First-principles data

Fe2Pt8Au in C2/m was studied in DFT-r2SCAN, where its plasma energy ħω_p equals 3.90 eV, its root-mean-square Fermi velocity equals 3.63 ×10⁵ m/s, its λ × ρ0 equals 14.0 ×10⁻¹⁶ Ω m², its smallest intraband plasma frequency equals 3.70 eV, its largest principal plasma frequency equals 4.05 eV and its ρλ product along the best axis equals 12.6 ×10⁻¹⁶ Ω m².
Within DFT-r2SCAN, HfPtAl in P-62m is found to have a mean imaginary part of the interband dielectric function from 800 to 2500 nm of 31.
SrAl2Te4 in P4/nbm was studied in r²SCAN+rVV10, where its mean Bader atomic volume of strontium equals 21.4 Å^3, its mean Bader atomic volume of aluminum equals 8.0 Å^3 and its mean Bader atomic volume of tellurium equals 47.5 Å^3.
Within r²SCAN+rVV10, amorphous Zr66Si15Al10Ti9 oxide (remark: a learned potential made the glass; this method failed its lab check; its conductivities tend to be low) is found to have an AF thermal conductivity at 600 K of 1.13 W/(m K).
the (11-20) KIrSe2 surface in R-3m (9.7 Å film) was studied in DFT-r2SCAN, where its VBM depth below vacuum equals 3.63 eV.
Within r²SCAN+rVV10 with HSE06 band edges, a Zn vacancy in zinc telluride (ZnTe) in P63mc (site 2b at 1/3 2/3 0.12) (remark: further charges may be stable) is found to have a number of unpaired electrons per defect of charge -1 of 1 and a number of unpaired electrons per defect of charge -2 of 0.00.
Zn5Se4S in P3m1 was studied in DD-RSH-CAM with spin-orbit coupling, where its calculated band gap equals 3.02 eV. In the lab, ZnS0.2Se0.8 (P63mc) shows a band gap of 2.84 eV (nanostructure, UV-vis absorption edge).
PbCd2SeTe2 in Cm was studied in DFT-r2SCAN, where its E_f equals -0.51 eV per atom.
cadmium stannate (Cd2SnO4) in C2/m was studied in PET-OMAD-S (machine-learned potential), where its lowest q = 0 optical phonon frequency ν_opt (minus sign if imaginary) equals 71.65 1/cm, its average lattice thermal conductivity at 300 K equals 5.488 W/(m K) and its mean phonon thermal conductivity κph at 300 K, excluding phonon-isotope scattering equals 5.542 W/(m K).
the ZrAl3 (001) [I4/mmm]/MoSe2 (0001) [P63/mmc] interface was studied in r²SCAN+rVV10, where its shortest nearest-neighbor distance across the interface equals 2.80 Å and its interface dipole barrier equals -0.15 eV.
Within DFT-r2SCAN, Ca12Cu6Ga in Im-3 is found to have a N(EF) of 0.76 per eV per atom.
Within DFT-PBEsol, LiVF6 in Fm-3m (remark: without LO-TO splitting) is found to have a maximum zone-center phonon frequency (no LO-TO splitting) of 677 1/cm.